Calculated properties

Calculations on NaCaRhCl$_{6}$ [P$\bar{3}$1c] with HSE06 yield a calculated band-gap energy of 3.5 eV.
Calculations on a (10$\bar{1}$0)-oriented surface of MgLaIr$_{2}$Ge$_{2}$ [P$\bar{3}$m1] (11.2 Å film) with PBEsol (remark: doubtful) yield an electronic DOS in a window of about ±0.2 eV centered on the Fermi energy of 0.576 states/eV per atom.
With r2SCAN, we obtain for CuMnSnS4 [Imma] (at 600 K) a median MFP of heat-carrying phonons of 41 nm, a median velocity of the phonons responsible for heat conduction of 2.9 km/s and a median lifetime of heat-carrying phonons of 12 ps.
With HSE06, we obtain for orthorhombic PtSi [Pnma] an E$_{f}$ of -0.8 eV per atom. Experiment gives it a formation enthalpy of -120 kJ/mol, or -0.62 eV/atom (298.15 K).